{"compound": "CaLa2HfP4", "space_group": "P2/m", "method": "DFT (r2SCAN)", "Fermi-level DOS projected onto Ca 3d orbitals (per eV per Ca atom)": 0.033, "Fermi-level DOS projected onto La 5d orbitals (per eV per La atom)": 0.10, "Fermi-level DOS projected onto La 4f orbitals (per eV per La atom)": 0.029, "Fermi-level DOS projected onto Hf 5d orbitals (per eV per Hf atom)": 0.14, "Fermi-level DOS projected onto P 3p orbitals (per eV per P atom)": 0.11}
{"compound": "ZnHgC4N4Se3S", "space_group": "P1", "method": "DFT (r2SCAN)", "lowest q = 0 optical phonon frequency ν_opt (minus sign if imaginary) [cm⁻¹]": 35.54}
{"compound": "Er2O2S", "space_group": "P-3m1", "method": "DFT (r2SCAN)", "remark": "4f moments left out", "magnetic moment per atom [μ_B/atom]": 0.00}
{"compound": "CrMnFe14", "space_group": "Cmmm", "method": "DFT (r2SCAN)", "electric field gradient Vzz at Cr [×10²¹ V/m²]": -0.58, "(Vxx − Vyy)/Vzz at the Cr site": 0.45, "Cr quadrupolar coupling constant CQ (absolute value) [MHz]": 2.09, "highest Cr NQR frequency [MHz]": 1.08, "electric field gradient Vzz at Mn [×10²¹ V/m²]": 3.74, "(Vxx − Vyy)/Vzz at the Mn site": 0.64}
{"compound": "diamond-cubic carbon", "system": "V_C-mediated In_C diffusion, singly positive", "method": "DFT (r2SCAN)", "remark": "At the highest saddle the closed shell isn't the lowest electronic state", "three-dimensional migration energy [eV]": 11.16}
{"compound": "tetragonal Ru2Ge3", "system": "p-type transport", "method": "r²SCAN + SOC", "remark": "The undoped crystal's own electrons and holes change the coefficient by 10 μV/K or more up to 10¹⁸ per cm³ at 600 K and up to 10¹⁹ at 900 K, and the second set's often at heavier doping and lower temperature too. Those values hang on the gap, and on giving electrons and holes the same relaxation time. HSE06 gives these bands a gap of 0.78 eV", "maximum power factor divided by relaxation time at room temperature [×10¹⁰ W/(m K² s)]": 2.9, "maximum power factor divided by relaxation time at 600 K [×10¹⁰ W/(m K² s)]": 11, "maximum power factor divided by relaxation time at 900 K [×10¹⁰ W/(m K² s)]": 17}
{"compound": "Mn2Si", "space_group": "P4/nmm", "experiment": "Mn2Si (phase not stated): density 6.2 g/cm³ (288 K)", "method": "DFT (r2SCAN)", "mass per unit volume [g/cm³]": 5.57, "cohesive energy Ec [eV/atom]": 3.98, "N(EF) [per eV per atom]": 0.378}
{"compound": "Na2SrMg(PO4)2", "space_group": "P21/c", "method": "DFT (r2SCAN)", "average electron effective mass [mₑ]": 0.48}
{"compound": "C2N4O4S3", "space_group": "C2/c", "experiment": "b = 8.436 Å (single crystal, 293 K, single-crystal X-ray diffraction, on the paper's own axes)", "method": "r²SCAN+D3(BJ)", "cell length a [angstrom]": 13.78, "cell length b [angstrom]": 8.436, "lattice parameter c [angstrom]": 8.398, "mass per unit volume [g/cm³]": 2.057, "⟨dNN⟩ [angstrom]": 1.378, "lattice parameter β (conventional cell) [deg]": 127.4}
{"compound": "MgGeP2 (110)/LaSF (001), coincidence cell 2", "method": "r²SCAN+rVV10", "W_sep [J/m2]": 0.774, "d_min (film–substrate) [angstrom]": 2.42, "interface dipole [eV]": 0.381}
{"compound": "HgZnP2O7", "space_group": "C2", "method": "DFT (r2SCAN)", "average electron effective mass [mₑ]": 0.50}
{"compound": "La3B2N3", "space_group": "P2/m", "method": "DFT (r2SCAN)", "second-order elastic constant C46 [GPa]": 1.4}
{"compound": "VMnCo4Si2", "space_group": "R-3m", "method": "r²SCAN + SOC", "mL(V) with spins along the c direction [μ_B]": 0.006}
{"compound": "SrAg3Si", "space_group": "P4/nmm", "method": "DFT (r2SCAN)", "volume-normalized absorption cross section of a small nanosphere in water (400–700 nm) [μm²/μm³]": 25, "volume-normalized absorption cross section of a small nanosphere in water (700–1350 nm) [μm²/μm³]": 6.5}
{"compound": "c-boron arsenide", "experiment": "bulk modulus 148 GPa (zinc blende)", "method": "SCAN", "incompressibility [GPa]": 143}
{"compound": "I4/mmm HfH2(101) on P-6m2 WN(10-10)", "method": "r²SCAN+rVV10", "W_sep [J/m2]": 2.81, "d_min (film–substrate) [angstrom]": 2.14, "work function difference (HfH2 minus WN) [eV]": -1.31}